cubic Cr4RuRh (space group No. 216)
functional: r2SCAN
plasma frequency: 4.50 eV
rms electron group velocity at E_F: 3.51 ×10⁵ m/s
resistivity–mean free path product (ρλ): 10.0 ×10⁻¹⁶ Ω m²

monoclinic Cs2SnI4Br2 (space group No. 12)
functional: r2SCAN
bandgap (r2SCAN, SOC not included): 0.52 eV
lab value: Cs2SnI4Br2 (alloy, Fm-3m): band gap = 1.4 eV (film, from diffuse reflectance spectra)

β-(Al0.375Ga0.625)2O3/β-Ga2O3 interface grown on β-Ga2O3(001)
functional: a dielectric-dependent hybrid+SOC
remark: this method failed a lab check: barrier for holes
valence-band edge of β-(Al0.375Ga0.625)2O3 above that of β-Ga2O3: -0.040 eV

orthorhombic YRhAuAg (space group No. 47), neutral antisite Ag on the Rh sublattice (Ag_Rh), 32-atom simulation cell
functional: MGGAC
near-Fermi-level density of states (DOS, window half-width ≈ 0.4 eV): 0.437 states/eV per atom

Bi replacing Ge or Si at the interface between Ge and the Si(001) substrate, sheet concentration of 0.84×10¹⁴ atoms/cm²
functional: r2SCAN
solute segregation energy ΔE_seg referenced to a bulk-like site in Si: 0.03 eV
solute segregation energy ΔE_seg referenced to a bulk-like site in Ge: -0.09 eV

monoclinic Sr2Np2O7 (space group No. 11)
functional: r2SCAN shifted to the HSE06 gap
direct absorption edge (α = 1 μm⁻¹): 2.97 eV
calculated absorption edge offset above E_g: 0.00 eV
direct absorption edge (α = 10 μm⁻¹): 3.23 eV
coefficient of direct absorption for 589 nm light: 0.00 per μm
η_max of an ideal 0.5 μm thick solar cell (direct transitions only): 4.9 %

Cs2K2HgSb2 (space group R-3m)
functional: AM05
calculated lowest direct band-gap energy E_dir: 1.082 eV

orthorhombic YPd4Ge (space group No. 51)
functional: r2SCAN
PDOS(E_F) of yttrium 4d orbitals per eV per atom of Y: 0.33
PDOS(E_F) of palladium 4d orbitals per eV per atom of Pd: 0.16
PDOS(E_F) of germanium 4s orbitals per eV per atom of Ge: 0.020
PDOS(E_F) of germanium 4p orbitals per eV per atom of Ge: 0.35